Compound & Space group & System & measured & Method & Result \\
\hline
antifluorite Mg2Ge & Fm-3m & - & - & DFT (PBE) & lowest zone-center optical phonon frequency (negative if imaginary) 208.3 cm⁻¹ \\
LaCo$_2$B$_2$ & I4/mmm & +2% uniaxial strain along [001] & unstrained LaCo2B2 (I4/mmm): resistivity = 70 μΩ cm (polycrystal, 300 K, DC four-probe) & DFT (PBEsol) & lowest zone-center optical phonon frequency (negative if imaginary) 121.3 cm⁻¹; ab-plane electron-phonon resistivity at 300 K 25.09 micro-ohm cm; c-axis resistivity due to electron-phonon scattering at 300 K 16.78 micro-ohm cm; λ$_{ep}$ 0.329; electron MFP at 300 K 7.095 nm \\
YSc$_4$In$_2$N$_7$ & R3m & - & - & PET-OMAD-S (machine-learned potential) & lowest zone-center optical phonon frequency (negative if imaginary) 67.88 cm⁻¹ \\
HfGeO$_4$ & Cmmm & on the lattice of TiGeO4 & - & SevenNet-0 (machine-learned potential) & lowest zone-center optical phonon frequency (negative if imaginary) -33.32 cm⁻¹ \\
NaCrSe2 & R-3m & on the lattice of NaCrS2 & - & DFT (PBEsol) & lowest zone-center optical phonon frequency (negative if imaginary) 174.2 cm⁻¹ \\
CoCd & P$\bar{6}$m2 & - & - & MACE-MPA-0 (machine-learned potential) & lowest zone-center optical phonon frequency (negative if imaginary) 97.42 cm⁻¹ \\
VW$_3$ & Cmmm & +1.6% biaxial strain in the (010) plane & - & DFT (r2SCAN) & lowest zone-center optical phonon frequency (negative if imaginary) 90.39 cm⁻¹ \\
PdSi & Pmmn & on the lattice of NiSi & - & DFT (PBE) & lowest zone-center optical phonon frequency (negative if imaginary) 186.3 cm⁻¹ \\